Calculated properties

perovskite SmScO3 by B3LYP (remark: of the electrons alone, at long wavelengths) => refractive index 2.05, birefringence magnitude 0.0518 [experiment: SmScO3 (Pnma): refractive index 2.07 (film, ellipsometry at 400 nm)]
Sc2Pt3 (Fdd2) by r2SCAN => CIE L* 79, a* -1, CIE 1976 b* coordinate 1, C* 1
orthorhombic Pd3 Zr2 (#63) by r2SCAN => imaginary part of the dielectric constant due to interband transitions at 0.5 eV 56, imaginary part of the dielectric constant due to interband transitions at 0.75 eV 50, imaginary part of the dielectric constant due to interband transitions at 1 eV 33, imaginary part of the dielectric constant due to interband transitions at 1.25 eV 20, imaginary part of the dielectric constant due to interband transitions at 1.5 eV 13, imaginary part of the dielectric constant due to interband transitions at 2 eV 9.8
tetragonal Au1 Hf1 Ti2 (#123), constrained to the HfZr2Au lattice by r2SCAN => wavenumber of the lowest-lying optical phonon at the Brillouin zone centre (negative if imaginary) 42.11 1/cm